Calculations on Na19K21Cl40 (No. 44) with r²SCAN+rVV10 yield a crystallographic density Dx of 2.10 g cm⁻³, an energy above the convex hull of competing phases of 40 meV per atom and an E_coh per atom of 3.35 eV/atom.
With HSE06, we obtain for CaBr2O6 (No. 43) a calculated minimum vertical gap between the valence and conduction bands of 6.08 eV.
With r2SCAN, we obtain for Al2Pt3Hf3 (No. 193) a crystallographic density Dx of 13.90 g cm⁻³, an energy above the convex hull of competing phases of 44 meV per atom, an E_coh per atom of 6.51 eV/atom and a DOS at EF of 0.42 per eV per atom.
With GFN1-xTB (tight binding), we obtain for α-elemental tin (+1.2% biaxial strain in the (111) plane) a V/N of 35 Å³ per atom. As measured, unstrained Sn (Fd-3m) has a volume of 34.19 Å³/atom (diffraction).
Calculations on Cs3Sn2Br9 (Pnma) (no spin) with r²SCAN+rVV10 yield a calculated minimum vertical gap between the valence and conduction bands of 1.10 eV.
Calculations on Al2ScN3 (No. 119) with PBEsol yield an εs of 10.
With r²SCAN+U, we obtain for MnCoYSrO6 (No. 2) a heat of formation of -2.5 eV/atom.
Calculations on Pb2Hg2AuK3 (No. 12) with r²SCAN+rVV10 yield a crystallographic density Dx of 7.21 g cm⁻³, an energy above the convex hull of competing phases of 60 meV per atom and an E_coh per atom of 2.03 eV/atom.
With PBE, we obtain for Zr3ScN4 (Pm-3m) a calculated E_gap of 0.0 eV.
With r2SCAN, we obtain for Bi2PbPd (No. 64) a V/N of 27 Å³ per atom.
With r²SCAN, of the electrons alone, we obtain for AgLaRaCl6 (No. 174) a linear birefringence of 0.022 and an optical refractive index of 1.882.
Calculations on MoWN (No. 109) with PBE yield a calculated E_gap of 0.0 eV.
Calculations on defect chalcopyrite Al2HgS4 with PBEsol (remark: doubtful) yield a reciprocal of the direction-averaged inverse hole effective mass of 0.510 m₀.
With rev-vdW-DF2, we obtain for Ga2NCl (No. 187) (at 8 GPa) a dilatation ΔV/V of -18.31 %.
With LDA, we obtain for a (001)-oriented surface of beta-gallium sesquioxide (11.2 Å film) an E_surf of 1.4 J m⁻².
Calculations on germanium (Ge) (at 6 GPa) with GFN1-xTB (tight binding) yield a V/N of 23 Å³ per atom. In the lab, Ge (Fd-3m) at ambient pressure shows a volume of 22.64 Å³/atom (298 K, diffraction).
Calculations on frankdicksonite (barium difluoride) (at 8 GPa) with HSE06@PBE yield a calculated E_gap of 9.3 eV. When BaF2 (Fm-3m) at ambient pressure is measured, the band gap is 10.6 eV.
Calculations on PtCu3 (Pm-3m) with PBEsol yield a bulk elastic modulus of 197 GPa.
With r²SCAN+U, we obtain for Fe2K3Cs4F11 (No. 139) a crystallographic density Dx of 4.04 g cm⁻³ and an energy above the convex hull of competing phases of 28 meV per atom.
Calculations on a 2D sheet of Sn2GeSe6 (No. 162) (2 layers) with PET-OMAD-S+D3(BJ) (machine-learned potential) yield a cleavage energy Ecl of 0.6 J m⁻².
With MACE-MPA-0 (machine-learned potential), we obtain for HfMoTiC (No. 186) a lowest optical phonon frequency at Γ (imaginary shown as negative) of -42.02 cm-1.
Calculations on chalcopyrite lithium selenoindate with r²SCAN+rVV10 yield a magnetization M of 0.0 Bohr magnetons per atom.
With r²SCAN+rVV10, we obtain for Li3Si2 (No. 166) a heat of formation of -0.1 eV/atom.
With PET-OMat-S+D3(BJ) (machine-learned potential), we obtain for NaGe3P3 (No. 26) (-1% biaxial strain in the (001) plane) a V/N of 22 Å³ per atom. Measurements on unstrained NaGe3P3 (Pmc21) find a volume of 22.51 Å³/atom (93 K, diffraction).
Calculations on ReOBr2 (C2/m) with r²SCAN, for the best-conducting or the mean polarisation yield a lowest plasmon resonance energy (max-conductivity or avg. polarization) of 4.39 eV.
Calculations on LiCr2Cl6 (C2) with r²SCAN+U yield a V/N of 20 Å³ per atom.
Calculations on LaTl2Br5 (No. 63) with r²SCAN+rVV10 yield a V/N of 34 Å³ per atom.
With PBEsol, we obtain for PdTiGe (No. 216) a lowest optical phonon frequency at Γ (imaginary shown as negative) of 207.3 cm-1, a mean high-frequency relative permittivity of 21.58, a direction-averaged lattice contribution to the thermal conductivity at 300 K of 27.75 W/mK, a mean κ_lat of the monoisotopic crystal at T = 300 K of 29.56 W/mK, an orientationally averaged refractive index in the long-wavelength limit of 4.646 and a birefringence n∥ − n⊥ relative to the optic axis of 0.000.
Calculations on BeCo2Zr (No. 225) with r2SCAN yield a crystallographic density Dx of 7.15 g cm⁻³, an energy above the convex hull of competing phases of 145 meV per atom, an E_coh per atom of 4.88 eV/atom and a DOS at EF of 0.33 per eV per atom.
With r2SCAN, we obtain for PbLuLi (No. 194) a heat of formation of -0.6 eV/atom.
Calculations on Ni5NaO6 (No. 12) with r2SCAN yield a crystallographic density Dx of 6.22 g cm⁻³, an energy above the convex hull of competing phases of 27 meV per atom, an E_coh per atom of 4.67 eV/atom and a DOS at EF of 0.42 per eV per atom.
Calculations on Ta2Te (No. 129) with PBEsol yield an Allen–Dynes logarithmic average frequency of 11.2 meV, a London penetration depth λL in the clean limit of 111 nm, a ξ0 (clean limit) of 19 nm, a superconducting gap variation over the Fermi surface of 46 % and an electron–phonon coupling constant times mean square phonon energy of 179 meV².